Simulation summary

orthorhombic magnesium tin nitride (MgSnN2) / r2SCAN / isochoric heat capacity (50 K): 9.2 J/(mol K) / isochoric heat capacity (100 K): 26.4 J/(mol K) / isochoric heat capacity (200 K): 55.2 J/(mol K) / isochoric heat capacity (298 K): 72.8 J/(mol K) / isochoric heat capacity (600 K): 91.2 J/(mol K) / isochoric heat capacity (1000 K): 96.4 J/(mol K)
ordered Mo0.5W0.5 [P4/nmm] / PBEsol+DMFT / electronic heat capacity coefficient γ: 1.441 mJ/(mol K²)
Al4 Cu1 Ti1 [Cmmm] / PBEsol+DMFT / electronic heat capacity coefficient γ: 8.856 mJ/(mol K²)
In27.9Sn8.5Zn2.3O61.2 glass / r²SCAN+rVV10 (remark: a learned potential made the glass) / vibrational entropy at 300 K: 2.65 k_B per atom / zero-point energy: 61.8 meV/atom
Ti2VGa3 [Immm] / r2SCAN / energy above hull: 60 meV/atom / cohesive energy: 4.16 eV/atom / states at Fermi level: 0.50 per eV per atom / unenhanced Sommerfeld coefficient: 7.02 mJ/(mol K²) / density: 6.28 g/cm³
calcium triphosphide (CaP3) [P-1] / r2SCAN / isochoric heat capacity (50 K): 16.0 J/(mol K) / isochoric heat capacity (100 K): 44.0 J/(mol K) / isochoric heat capacity (200 K): 74.8 J/(mol K) / isochoric heat capacity (298 K): 86.4 J/(mol K) / isochoric heat capacity (600 K): 96.0 J/(mol K) / isochoric heat capacity (1000 K): 98.4 J/(mol K)
As2 Ba1 Cr1 Ni1 [I-4m2] / PBEsol+DMFT / electronic heat capacity coefficient γ: 30.885 mJ/(mol K²)
BaMoSe3 [P63/mmc] / PBEsol+DMFT / electronic heat capacity coefficient γ: 56.70 mJ/(mol K²)
Hf2 Ni1 Zn1 [P4/mmm] / r2SCAN / energy above hull: 90 meV/atom / cohesive energy: 5.00 eV/atom / states at Fermi level: 0.68 per eV per atom / unenhanced Sommerfeld coefficient: 6.44 mJ/(mol K²) / density: 11.92 g/cm³ / formation energy with spin-orbit coupling: -0.286 eV/atom
YAg2InO4 [P-3m1] / r2SCAN / vibrational entropy (50 K): 32.0 J/(mol K) / vibrational entropy (100 K): 77.6 J/(mol K) / vibrational entropy (200 K): 155.2 J/(mol K) / vibrational entropy (298 K): 216.0 J/(mol K) / vibrational entropy (600 K): 341.6 J/(mol K) / vibrational entropy (1000 K): 440.0 J/(mol K)
Y3NiSn2 [Pnma] / PBEsol+DMFT at 600 K with a fixed double counting / magnetic ions' share of the states at the poorer edge of the gap by DMFT, taken as 0 if there is no gap or a wide band sets it: 0.00 % / electronic heat capacity coefficient by DMFT: 9.48 mJ/(mol K²)
Al3 Fe2 Si3 [P21/c] / r2SCAN / energy above hull: 15 meV/atom / cohesive energy: 4.48 eV/atom / states at Fermi level: 0.24 per eV per atom / unenhanced Sommerfeld coefficient: 4.48 mJ/(mol K²) / density: 4.43 g/cm³
La2Cu4GaGe3 [P-4m2] / r2SCAN / energy above hull: 13 meV/atom / cohesive energy: 4.36 eV/atom / states at Fermi level: 0.37 per eV per atom / unenhanced Sommerfeld coefficient: 8.8 mJ/(mol K²) / density: 7.54 g/cm³
Hf6InGa [P4/mmm] / r2SCAN / energy above hull: 51 meV/atom / cohesive energy: 5.64 eV/atom / states at Fermi level: 0.71 per eV per atom / unenhanced Sommerfeld coefficient: 13.28 mJ/(mol K²) / density: 12.62 g/cm³ / formation energy with spin-orbit coupling: -0.214 eV/atom
Ag1 Cr1 Pt6 [P4/mmm] / r2SCAN / energy above hull: 22 meV/atom / cohesive energy: 5.23 eV/atom / states at Fermi level: 0.97 per eV per atom / unenhanced Sommerfeld coefficient: 18.32 mJ/(mol K²) / density: 18.17 g/cm³ / formation energy with spin-orbit coupling: -0.160 eV/atom
Sc5 Zr1 [Amm2] / r2SCAN / energy above hull: 19 meV/atom / cohesive energy: 4.29 eV/atom / states at Fermi level: 1.12 per eV per atom / unenhanced Sommerfeld coefficient: 15.84 mJ/(mol K²) / density: 3.57 g/cm³
Al1 Cd1 Sb1 Te1 [R3m] / PET-OMAD-S (machine-learned potential) / entropy at 298.15 K: 157.88 J/(mol K)
pyrite-type RuS2 [Pa-3], at 3 GPa / PET-OMAD-S (machine-learned potential) / lowest optical phonon at the zone centre (negative if imaginary): 173.8 cm⁻¹ / mean linear thermal expansion coefficient at 300 K: 6.504 10⁻⁶/K / mean Grüneisen parameter at 300 K: 1.551 / heat capacity at constant pressure at 300 K: 62.61 J/(mol K) / entropy at 298.15 K: 56.46 J/(mol K) [experiment: RuS2 (Pa-3) at ambient pressure: heat capacity 14.861 cal/(mol K) (298 K), standard entropy 56.04 J/(mol K) (powder, 298.15 K, adiabatic calorimetry)]
arsenopyrite-type RuSbS / r2SCAN / isochoric heat capacity (50 K): 11.4 J/(mol K) / isochoric heat capacity (100 K): 35.1 J/(mol K) / isochoric heat capacity (200 K): 59.1 J/(mol K) / isochoric heat capacity (298 K): 66.9 J/(mol K) / isochoric heat capacity (600 K): 72.6 J/(mol K) / isochoric heat capacity (1000 K): 74.1 J/(mol K)
Ge3 La2 Mg3 Zn3 [P-62m] / r2SCAN / energy above hull: 0.0 meV/atom / cohesive energy: 3.26 eV/atom / states at Fermi level: 0.08 per eV per atom / unenhanced Sommerfeld coefficient: 2.1 mJ/(mol K²) / density: 5.57 g/cm³
lithium orthotitanate (Li4TiO4) [Cmcm] / r2SCAN / isochoric heat capacity (50 K): 9.0 J/(mol K) / isochoric heat capacity (100 K): 43.2 J/(mol K) / isochoric heat capacity (200 K): 116.1 J/(mol K) / isochoric heat capacity (298 K): 158.4 J/(mol K) / isochoric heat capacity (600 K): 203.4 J/(mol K) / isochoric heat capacity (1000 K): 216.9 J/(mol K)
La5 Sb6 Sr1 [C2/m] / r²SCAN+rVV10 / energy above hull: 38 meV/atom / cohesive energy: 4.74 eV/atom / states at Fermi level: 0.43 per eV per atom / unenhanced Sommerfeld coefficient: 12.1 mJ/(mol K²) / density: 5.95 g/cm³ / formation energy with spin-orbit coupling: -1.433 eV/atom
NiIr5 [Cmmm] / r2SCAN / energy above hull: 49 meV/atom / cohesive energy: 6.67 eV/atom / states at Fermi level: 1.00 per eV per atom / unenhanced Sommerfeld coefficient: 14.16 mJ/(mol K²) / density: 20.55 g/cm³ / formation energy with spin-orbit coupling: 0.030 eV/atom
Ga5 La1 Pt1 [P4/mmm] / r2SCAN / energy above hull: 110 meV/atom / cohesive energy: 4.00 eV/atom / states at Fermi level: 0.39 per eV per atom / unenhanced Sommerfeld coefficient: 6.37 mJ/(mol K²) / density: 8.18 g/cm³ / formation energy with spin-orbit coupling: -0.599 eV/atom
Mn1 Se3 Sn1 Zr1 [Cmcm] / r²SCAN+rVV10 / energy above hull: 190 meV/atom / cohesive energy: 4.41 eV/atom / states at Fermi level: 0.22 per eV per atom / unenhanced Sommerfeld coefficient: 3.12 mJ/(mol K²) / density: 6.15 g/cm³ / formation energy with spin-orbit coupling: -0.902 eV/atom
C1 Mo1 V1 [P3m1] / r2SCAN / energy above hull: 72 meV/atom / cohesive energy: 6.33 eV/atom / states at Fermi level: 0.47 per eV per atom / unenhanced Sommerfeld coefficient: 3.33 mJ/(mol K²) / density: 7.57 g/cm³ [experiment: C1 Mo1 V1 (hexagonal): Sommerfeld coefficient 3.15 mJ/(mol K²) (low-temperature specific heat)]
In1 Mn1 Pt1 Ti1 [F-43m], at the lattice parameters of TiMnPtAl / PBEsol+DMFT / electronic heat capacity coefficient γ: 1.996 mJ/(mol K²)
Fe1 Ga5 Ru4 [P4/mmm] / PBEsol+DMFT / electronic heat capacity coefficient γ: 40.65 mJ/(mol K²)
Cu10Sn3 alloyed with Ag at 10 of 20 Cu positions and Zn at 3 of 6 Sn positions / r2SCAN (remark: it fails the test of stability) / volume change on forming from the elements: -2.90 % / heat of formation: 0.0371 eV/atom / energy above competing phases: 0.074 eV/atom
Al9 Ga6 Ru1 Sc16 [Fm-3m] / r²SCAN, quasi-harmonic to first order, at constant pressure, with the electrons' part, if any / heat capacity at constant pressure at 300 K by r2SCAN: 758 J/(mol K)
Ir4 La1 Sc5 [P4/mmm] / r2SCAN / energy above hull: 41 meV/atom / cohesive energy: 6.15 eV/atom / states at Fermi level: 0.33 per eV per atom / unenhanced Sommerfeld coefficient: 7.7 mJ/(mol K²) / density: 9.75 g/cm³ / formation energy with spin-orbit coupling: -0.882 eV/atom
Ru1 Te6 V3 [R-3] / PBEsol+DMFT (remark: not the ground state) / electronic heat capacity coefficient γ: 116.6 mJ/(mol K²)